| Formula | Space group | Case | observed | Method | Remark | Result |
|---|---|---|---|---|---|---|
| ZrNiAl | P-62m, no. 189 | - | - | DFT-r2SCAN | - | volume per atom 15.8 Å³/atom |
| ZrCd₃ | Pm-3m, no. 221 | - | ZrCd3 (P4/mmm): volume = 20.99 Å³/atom (diffraction) | MACE-MPA-0 (machine-learned potential) | - | volume per atom 21.6 Å³/atom |
| Re₄Si₇ | Cm, no. 8 | - | - | HSE06+SOC | - | intrinsic thermopower along the third most conductive direction at 300 K -614 μV K⁻¹; intrinsic thermopower along the third most conductive direction at 600 K -443 μV K⁻¹; intrinsic thermopower along the third most conductive direction at 900 K -384 μV K⁻¹ |
| MnInCr₂O₆ | P1, no. 1 | - | - | DFT-HSE06 | - | high-frequency relative permittivity 5.07; real part of the refractive index 2.25; birefringence Δn 0.142; reflectance R (hν < E_g) 0.148; α_e 14.5 Å³ per formula unit |
| Li₃PuSe₃ | R-3, no. 148 | - | - | DFT-r2SCAN | - | energy above the ground-state hull 16 meV per atom; atomisation energy per atom 3.82 eV/atom; ρ_calc 5.16 g/cm^3; SOC-corrected formation energy -1.587 eV/atom |
| hexagonal Ru₂B₃(10-11)/cubic LaSe(100) junction, coincidence cell 2 | - | - | - | r²SCAN+rVV10 | - | interface separation energy 2.48 J/m^2; shortest distance across the interface 2.46 Å; contact potential difference (CPD) 2.60 eV |
| MgLaMn2Al | I-4m2 | - | - | PET-OMat-S (machine-learned potential) | doubtful: it relaxed to a cell whose proportions differ from the given one's by over 8%; without LO-TO splitting | highest-frequency Γ mode without LO–TO splitting 276 cm-1 |
| Pb₂O(SeO₄) | C2/m, no. 12 | - | - | DFT-r2SCAN | - | wavenumber of the most intense infrared band 829 cm-1; intensity of the strongest infrared line 936 km/mol; total infrared intensity 5104 km/mol; highest LO frequency of the IR-active modes 891 cm-1 |
| Li₃NiCr₃S₈ | R-3m, no. 166 | - | - | DFT-r2SCAN | - | ΔE_f -1.08 eV/atom |
| BiGa2Al(BO3)4 | C2 | at 300 K | - | DFT-r2SCAN | - | frequency ω at which the normalized cumulative κ_L of 100 nm grains reaches 50% 102 cm-1; frequency ω at which the normalized cumulative κ_L of 100 nm grains reaches 90% 250 cm-1 |
| CaCuN | P42/mmc | at 300 K | - | DFT-r2SCAN | - | frequency ω at which the normalized cumulative κ_L of 100 nm grains reaches 50% 130 cm-1; frequency ω at which the normalized cumulative κ_L of 100 nm grains reaches 90% 247 cm-1 |
| RbNa₃Tl | Cmmm, no. 65 | - | - | r²SCAN+rVV10 | the magnetic order is undecided | magnetic moment 0.00 Bohr magnetons per atom |